Computed values

In the lab, unstrained MnAlGe (P4/nmm) shows an ordered moment of 1.4 μB (powder, for Mn, neutron diffraction). Calculations on C38-type manganese aluminum germanide (-0.5% uniaxial deformation along [100]) with DFT-PBEsol yield an average DOS within approximately ±0.2 eV of the Fermi level of 0.566 states/eV per atom, a spin polarisation of the electronic states near the Fermi level of -45.07 %, a maximum local spin moment of 1.805 μB, an E_strained − E_unstrained of 0.100 meV per atom and a σ (uniaxial, tension positive) of -0.550 GPa.
Experiment gives LiYF4 (I41/a) a bulk modulus of 81 GPa (Voigt average of ultrasonic elastic constants). With B3LYP, we obtain for tetragonal lithium yttrium fluoride in I41/a, no. 88 a bulk modulus of 83 GPa.
Calculations on monoclinic ordered Zr0.25Ti0.75O2 in Pm, no. 6 (-1.2% uniaxial deformation along [010]) with DFT-HSE06 yield a calculated electronic band gap of 4.21 eV.
With DFT-PBEsol, we obtain for the (100) surface of LaBiO3 in Pnma (12.9 Å film) an E_vac − E_CBM of 2.94 eV.
With DFT-PBEsol, we obtain for tetragonal Ti2ZrNi in P4/mmm, no. 123 a Debye temperature derived from elastic moduli of 393.2 K.
In the lab, BiSBr (Pnma) shows a formation enthalpy of -168.2 kJ/mol (powder, 298 K, decomposition pressure measurements). Calculations on BiSBr in P3m1 with HSE06+D3(BJ) (remark: doubtful: it includes the strain energy of another functional's geometry) yield a formation energy of -0.69 eV per atom.
With r2SCAN with the gap of HSE06, with independent particles, we obtain for BaGeS3 in P21/c an extinction coefficient κ of the film at a wavelength of 193 nm of 1.36 and a Re(ñ) of the film at 193 nm of 2.86.
With r2SCAN+rVV10, we obtain for C12H7N2O7Pr in Cc a bulk-to-shear modulus ratio of 2.47, a longitudinal elastic wave velocity (vl) of 4.71 km s⁻¹, a shear-wave speed cs of 2.41 km s⁻¹, an average sound velocity of 2.70 km s⁻¹, a θD of 373 K and an amorphous limit of the lattice thermal conductivity of 1.1 W m⁻¹ K⁻¹.
Calculations on the (110) surface of MgAg2In in Fm-3m (7.0 Å film) with MS-B86bl yield an average DOS within approximately ±0.2 eV of the Fermi level of 0.326 states/eV per atom.
With r2SCAN+rVV10, we obtain for a-(Ta2O5)0.204(TiO2)0.408(Bi2O3)0.112(TeO2)0.276 (remark: a learned potential made the glass; this method failed its lab check; its conductivities tend to be low) a vibrational thermal conductivity at 600 K in the Allen–Feldman model of 0.777 W m⁻¹ K⁻¹.
Calculations on cubic NbCrMnGa in F-43m, no. 216 with DFT-r2SCAN yield an imaginary part of the interband dielectric function at 0.5 eV of 39, an imaginary part of the interband dielectric function at 0.75 eV of 29, an imaginary part of the interband dielectric function at 1 eV of 21, an imaginary part of the interband dielectric function at 1.25 eV of 24, an imaginary part of the interband dielectric function at 1.5 eV of 24 and an imaginary part of the interband dielectric function at 2 eV of 26.
Calculations on orthorhombic MnCoPtNi in Pmmm, no. 47 ((001) biaxial strain, ε = +0.75%) with MACE-MPA-0 (machine-learned potential) (remark: without LO-TO splitting) yield a highest phonon wavenumber at q = 0 (without LO–TO splitting) of 245 1/cm.
With DFT-r2SCAN, we obtain for orthorhombic Sr3Pd2In9 in Immm, no. 71 a width of the photon-energy range with hyperbolic dispersion of 0.00 eV and a mean imaginary dielectric constant ε₂ due to interband transitions at wavelengths of 800 to 2500 nm of 45.
Experiment gives Pt on AlN a Schottky barrier for electrons of 0.9 eV (film, 293 K, apparent barrier, ideality factor 5.5, inhomogeneous interface, 2 nm GaN cap, Si-doped, I-V). Calculations on Pt(111) on AlN(10−10) (wurtzite structure) with r2SCAN+rVV10 with HSE06 band edges yield an Ec − EF at the interface of 3.58 eV.
With DFT-r2SCAN, we obtain for tetragonal Ba2AuZn in P4/mmm, no. 123 a mean imaginary dielectric constant ε₂ due to interband transitions at wavelengths of 800 to 2500 nm of 17.
Calculations on monoclinic Sb2OTe2 in C2/m, no. 12 with r2SCAN+rVV10 yield a monolayer EA of 3.71 eV, a layer thickness between outermost atomic planes of 4.01 Å, a repeat distance per layer in the bulk of 5.85 Å and a nearest atom-pair distance across the interlayer gap of 3.70 Å.